Calculated properties

[r²SCAN+SOC] Rb2LiVO4 [Cmc21, orthorhombic], holes in the valence band (remark: The holes are so heavy that they may hop rather than move in bands, which the calculation assumes): 900 K Seebeck coefficient when doped to 1e+18 carriers per cubic centimeter = 838 uV/K, 900 K Seebeck coefficient when doped to 1e+19 carriers per cubic centimeter = 639 uV/K, 900 K Seebeck coefficient when doped to 1e+20 carriers per cubic centimeter = 441 uV/K, 900 K Seebeck coefficient when doped to 1e+21 carriers per cubic centimeter = 242 uV/K
[r2SCAN meta-GGA] Co6Ni8Pt [R-3, rhombohedral]: net magnetization = 1.24 T, spin polarization at the Fermi level = -71 %
[r2SCAN meta-GGA] BaAgZnGe2 [I-4m2, tetragonal]: electric field gradient Vzz at Zn = -1.92 ×10²¹ V/m², zinc electric field gradient (EFG) asymmetry parameter = 0.00, absolute value of eQV_zz/h at the zinc nucleus = 5.66 MHz, highest NQR transition frequency for Zn = 1.70 MHz, electric field gradient Vzz at Ge = 5.94 ×10²¹ V/m², germanium electric field gradient (EFG) asymmetry parameter = 0.43
[r2SCAN meta-GGA] Ni5Al3 [Pbam]: Drude plasma energy ħΩ_p = 3.16 eV, vF,rms = 2.85 ×10⁵ m/s, ρλ = 16.0 ×10⁻¹⁶ Ω m², lowest plasma frequency ωp = 2.84 eV, maximum Drude plasma frequency = 3.36 eV, best-axis ρλ = 15.1 ×10⁻¹⁶ Ω m²
[r2SCAN meta-GGA] rock-salt tantalum carbide, dilute Rh impurity (remark: it replaces Ta): ΔH_sol at saturation = 2.98 eV, solute-induced volume change = -0.8 Å³ per solute atom
[r2SCAN meta-GGA] RhZn2 [Cmcm] (remark: metallic, and in good metals electrons carry most of the heat): bulk/shear modulus ratio = 2.37, longitudinal speed of sound = 5.13 km s⁻¹, transverse sound velocity = 2.66 km s⁻¹, vm = 2.98 km s⁻¹, characteristic Debye temperature Θ = 373 K, minimal lattice thermal conductivity (k_min) = 1.0 W/(m K)
[HSE06 hybrid DFT] ordered Ga0.625Al0.375As [P-4, tetragonal]: calculated E_gap = 1.81 eV
[r²SCAN+rVV10] Ba2CuZn [P63/mmc]: second-order elastic constant C11 = 29.7 GPa, second-order elastic constant C12 = 22.2 GPa, second-order elastic constant C13 = 6.7 GPa, second-order elastic constant C33 = 14.9 GPa, second-order elastic constant C44 = 3.9 GPa
[r²SCAN+rVV10] BiSc2AlTe5 [P3m1, trigonal]: mass per unit volume = 5.67 g/cm3, ΔE vs. competing phases = 38 meV/atom, atomisation energy per atom = 3.97 eV atom⁻¹, electronic density of states at the Fermi level N(EF) = 0.06 per eV per atom
[WC] SbAsO4 [I41/a, tetragonal]: cell volume per atom = 12.3 A^3/atom; vs expt.: SbAsO4 (P21/m): volume 14.65 Å³/atom (diffraction)
[r2SCAN meta-GGA] Ca2HoTaO6 [P21/c, monoclinic]: average Bader volume of Ca = 11.8 Å^3, average Bader volume of Ho = 12.7 Å^3, average Bader volume of Ta = 8.9 Å^3, average Bader volume of O = 14.1 Å^3
[r2SCAN meta-GGA] a-ZnO–SnO2–MgO (40 mol% ZnO, 39 mol% SnO2, 21 mol% MgO) (remark: a learned potential made the glass): static relative permittivity = 13.249